With DFT (r2SCAN), we obtain for B on Si's site next to interstitial F in zinc-blende SiGe (F-43m) (an ordered alloy) (remark: B_Si–F_i can rearrange into a lower defect; B_Si(-1) can rearrange into a lower defect; F_i can rearrange into a lower defect) a binding energy for B_Si′ + Fᵢ′ ⇌ (B_Si–Fᵢ)′′ (positive means attraction) of -0.50 eV.
Calculations on monoclinic Br₂EuH₂O₂Sr (Cm, monoclinic) with DFT (r2SCAN) yield a volume per atom of 19 A^3/atom.
Calculations on HfFe4P12 (Im-3) with DFT (r2SCAN) yield a shortest Fe–P distance of 2.21 angstrom and a shortest Hf–P distance of 2.91 angstrom.
Calculations on a F dopant on an O site in rhombohedral In₆O₁₂W (R-3, rhombohedral) (18f site at (0.02, 0.18, 0.88), most favorable growth conditions for the defect) with r²SCAN with HSE06 band edges (remark: further charges may be stable) yield a formation energy E_f of the defect with charge +1 for a Fermi level at the top of the valence band of -3.03 eV and a formation energy E_f of the defect with charge 0 for a Fermi level at the top of the valence band of 0.47 eV.
Calculations on orthorhombic AsH₂ScSr (Cmcm, orthorhombic) (absolute temperature 600 K) with DFT (r2SCAN) yield a lattice thermal conductivity (κl) along [100] of 6.1 W m⁻¹ K⁻¹, a lattice thermal conductivity κl in the b direction of 3.3 W m⁻¹ K⁻¹ and a lattice thermal conductivity along the c axis of 4.7 W m⁻¹ K⁻¹.
Calculations on monoclinic In₃Ir₂Sr₄ (C2/m, monoclinic) with DFT (r2SCAN) yield a Sr 4d partial density of states at the Fermi level per eV per Sr atom of 0.45, an Ir 5d partial density of states at the Fermi level per eV per Ir atom of 0.50, an In 5s partial density of states at the Fermi level per eV per In atom of 0.037 and an In 5p partial density of states at the Fermi level per eV per In atom of 0.53.
Calculations on CaAg(SeO4)2 (C2/m) with DFT (r2SCAN) yield a computed bandgap of 0.7 eV.
With DFT (r2SCAN), we obtain for triclinic Mn₁₁NNiP₂₃ (P1, triclinic) a volume per atom of 14 A^3/atom.
With DFT (r2SCAN), we obtain for rhombohedral ordered Mg₀.₅Zn₀.₅In (R-3m, rhombohedral) a formation energy of 0.0 eV/atom.
With DFT (r2SCAN), we obtain for tetragonal RhSi₃Sm (I4mm, tetragonal) a modulus of rigidity (G) of 62.9 GPa, a Young's modulus (Y) of 162 GPa, a Poisson's ratio (μ) of 0.29, a crystal density of 6.51 g/cc, a modulus of hydrostatic compression of 129 GPa and a universal elastic anisotropy (AU) of 0.04.
With DFT (r2SCAN), we obtain for orthorhombic Ga₅ZnZr₂ (Cmmm, orthorhombic) a formation energy of -0.4 eV/atom.
Calculations on the Mg vacancy in orthorhombic MgO₅Se₂ (Pbcn, orthorhombic) with r²SCAN with HSE06 band edges yield a FWHM at 300 K of the luminescence from electron capture by a centre of charge -1 of 0.72 eV.
Calculations on monoclinic CrCuNaS₃ (P2₁/m, monoclinic) with r²SCAN with spin–orbit coupling yield a Cu orbital magnetic moment (spin quantization axis along b) of 0.018 μB.
With hybrid DFT (HSE06), we obtain for orthorhombic O₂SrZn (Pmc2₁, orthorhombic) a computed bandgap of 3.0 eV. Measurements on O2SrZn (Pnma) find a band gap of 3.95 eV (nanostructure, optical absorption edge).
With r²SCAN+rVV10 with HSE06 band edges, we obtain for Tm₂O₂S(0001) (P-3m1) grown on BaF₂(111) (Fm-3m) (remark: 4f levels left out) a valence band offset of Tm₂O₂S with respect to BaF₂ of 4.42 eV and a conduction band offset of Tm₂O₂S with respect to BaF₂ of -0.29 eV.
Calculations on tetragonal AlCo₃Ga₂ (P4/mmm, tetragonal) with DFT (PBEsol) yield a density of states N(E) averaged over approximately EF ± 0.2 eV of 0.629 states/eV per atom, a GH of 92.22 GPa, a VRH Young's modulus of 239.7 GPa, an elastic tensor component C11 of 268.1 GPa, an elastic tensor component C12 of 167.8 GPa and an elastic tensor component C13 of 161.5 GPa.
Calculations on orthorhombic Hf₂NTi (Immm, orthorhombic) with DFT (r2SCAN) yield a bulk modulus of 166 GPa.
With HSE06 with spin-orbit coupling, we obtain for triclinic PdS₂ (P-1, triclinic) a computed bandgap of 1.7 eV. Experimentally, PdS2 (Pbca) has a band gap of 0.7 eV.
With DFT (r2SCAN), we obtain for Pd2Au3Sn8 (P2/m) a density of states at the Fermi level with spin-orbit coupling of 0.37 per eV per atom.
With DFT (r2SCAN), we obtain for monoclinic Cu₃O₈TaTi₂ (C2, monoclinic) a crystal density of 5.57 g/cc, an E_compound − E_competing phases of 121 meV atom⁻¹ and a cohesive energy Ec of 5.94 eV/atom.
Calculations on monoclinic GeSc₂Te₄ (1 0 0) (C2/m, monoclinic) with DFT (r2SCAN) (remark: may be polar) yield a specific surface energy of 0.4 J m-2.
With r²SCAN with spin–orbit coupling, we obtain for orthorhombic Mg₄N₂S (Cmcm, orthorhombic) a spin splitting of the valence band of 0.00 meV, a spin-splitting coefficient αVB of 0.00 eV Å, a spin splitting of the conduction band of 0.00 meV and a spin-splitting strength α in the conduction band of 0.00 eV Å.
With r²SCAN+rVV10, we obtain for Na2HfGeTe4 (P2/m) an effective mass of holes in the a direction of 0.14 m_e, a hole effective mass along b of 0.57 m_e and a hole effective mass mh* normal to the (001) plane of 1.2 m_e.
Calculations on hexagonal Al₉CaIr₂ (P6/mmm, hexagonal) with r²SCAN-L yield a density of states N(E) averaged over approximately EF ± 0.4 eV of 0.178 states/eV per atom.
Calculations on monoclinic AgF₆Na₅ (C2/m, monoclinic) with DFT (r2SCAN) yield a distance to the convex hull of 14 meV atom⁻¹, a cohesive energy Ec of 3.77 eV/atom and a crystal density of 3.68 g/cc.
With r²SCAN with HSE06 band edges, we obtain for Bi vacancy in BiGaIr2S6 (P21/m) (in the growth that favours it most) (remark: further charges may be stable) a formation energy E_f of the defect with charge +1 for a Fermi level at the top of the valence band of 1.80 eV, a formation energy E_f of the defect with charge -1 for a Fermi level at the top of the valence band of 2.13 eV and a formation energy E_f of the defect with charge -3 for a Fermi level at the top of the valence band of 3.41 eV.
With SevenNet-l3i5 (machine-learned potential), we obtain for orthorhombic Au₂Ir₆TaY₇ (Imm2, orthorhombic) (distant dopant pair) a pair interaction energy (negative = attractive) of -0.018 eV.
With r²SCAN+rVV10, we obtain for NbNi3Se5 (C2/m) a crystal density of 6.88 g/cc, an E_compound − E_competing phases of 64 meV atom⁻¹, a cohesive energy Ec of 4.41 eV/atom and a density of states at the Fermi level of 0.27 per eV per atom.
Calculations on La2CoAuN (P4/mmm) with DFT (r2SCAN) yield an interband ε2 at 3 eV of 7.1 and an interband ε2 at 5 eV of 7.0.
With DFT (PBEsol), we obtain for Nb2Cu (P21/m) (on the lattice of V2Cu) a density of states N(E) averaged over approximately EF ± 0.2 eV of 0.520 states/eV per atom.
With DFT (r2SCAN), we obtain for triclinic Cu₂O₉PbSe₃ (P-1, triclinic) an electron effective mass along the a axis of 28 m_e.
Calculations on Li8PtO6 (R-3) with DFT (r2SCAN) yield a bulk-to-shear modulus ratio of 1.59, a vl of 6.58 km s⁻¹, a S-wave velocity VS of 3.85 km s⁻¹, a Debye sound velocity vD of 4.27 km s⁻¹, a θD of 626 K and a κL,min of 1.9 W m⁻¹ K⁻¹.